DFT results

HSE06 gives MgGe₃Br₈ [R-3m, rhombohedral] a calculated smallest direct gap of 3.35 eV and a calculated band-gap energy (incl. SOC) of 3.21 eV.
HSE06 gives CsLaGe₂Br₈ [P-1, triclinic] a calculated smallest direct gap of 3.89 eV and a calculated band-gap energy (incl. SOC) of 3.66 eV.
HSE06 predicts that Rb8Sb2Se [Immm] has a calculated smallest direct gap of 1.05 eV, a calculated band-gap energy (incl. SOC) of 0.87 eV and a calculated direct band gap with SOC of 0.96 eV.
r²SCAN gives LaSnF5 [C2/c] a calculated smallest direct gap of 4.46 eV and a calculated band-gap energy (incl. SOC) of 4.39 eV.
r²SCAN gives Sr₃CaHf₄O₁₂ [Pm, monoclinic] a calculated smallest direct gap of 4.82 eV and a calculated band-gap energy (incl. SOC) of 4.73 eV.
HSE06 predicts that Tl₃Ac₂UTe₆ [C2/m, monoclinic] has a calculated smallest direct gap of 1.77 eV.
HSE06 gives ScInO₂Cl₂ [Pmm2, orthorhombic] a calculated smallest direct gap of 5.12 eV and a calculated band-gap energy (incl. SOC) of 4.79 eV.
HSE06 gives Na₂TlLaF₈ [Pmmm, orthorhombic] a calculated smallest direct gap of 5.10 eV, a calculated band-gap energy (incl. SOC) of 5.01 eV and a calculated direct band gap with SOC of 5.07 eV.
r²SCAN+U gives Sr₃Mn₂PuO₉ [C2/m, monoclinic] a calculated smallest direct gap of 0.80 eV.
HSE06 predicts that clinopyroxene ZnSiO₃ has a calculated smallest direct gap of 5.70 eV.
HSE06 predicts that SmBS₃ [Pna2₁, orthorhombic] (remark: 4f levels left out) has a calculated smallest direct gap of 3.39 eV.
HSE06 gives MnBrF [P21/m] a calculated smallest direct gap of 4.57 eV.
HSE06 predicts that CaMgAsCl [R-3m, rhombohedral] has a calculated smallest direct gap of 3.28 eV and a calculated band-gap energy (incl. SOC) of 2.55 eV.
G₀W₀@r²SCAN, plus r²SCAN's shift by spin-orbit coupling gives Ba₂YInSe₅ [Cmc2₁, orthorhombic] (at the r2SCAN+rVV10 geometry) a calculated smallest direct gap of 2.42 eV. When Ba2YInSe5 (Cmc21) is measured, the band gap is 2.31 eV (powder, diffuse reflectance).
HSE06 gives Pb₂GeI₆ [R-3m, rhombohedral] a calculated smallest direct gap of 2.43 eV, a calculated band-gap energy (incl. SOC) of 2.13 eV and a calculated direct band gap with SOC of 2.13 eV.
HSE06 predicts that Zn(NO₃)₂·2H₂O [P2₁/c, monoclinic] has a calculated smallest direct gap of 5.47 eV.
CAM-B3LYP predicts that CsSbS₂ [P2₁/c, monoclinic] (at the r2SCAN+rVV10 geometry) has a calculated smallest direct gap of 5.40 eV.
HSEsol gives InSbTe₃ [R3m, rhombohedral] a calculated smallest direct gap of 0.86 eV, a calculated band-gap energy (incl. SOC) of 0.08 eV, a mass density of 6.58 g/cm3 and an energy relative to competing phases of 29 meV per atom.
HSE06 predicts that SrTaNbO₄ [Pmc2₁, orthorhombic] has a calculated smallest direct gap of 2.48 eV.
HSE06 gives C20H20CuN10O8 [P-1] a calculated smallest direct gap of 3.29 eV.
r²SCAN predicts that CaBi₂TcO₆ [P2₁/c, monoclinic] has a calculated smallest direct gap of 1.81 eV and a calculated band-gap energy (incl. SOC) of 1.33 eV.
HSE06 gives C₉H₄MnN₂O₄ [P2₁/c, monoclinic] a calculated smallest direct gap of 3.93 eV.
r²SCAN predicts that NaMn₂Cr₃S₈ [R3m, rhombohedral] has a calculated smallest direct gap of 0.52 eV.
HSE06 gives MgAl2S4 [P-3m1] a calculated smallest direct gap of 3.18 eV. When MgAl2S4 (Pnma) is measured, the band gap is 4.33 eV (single crystal, 13 K, optical absorption).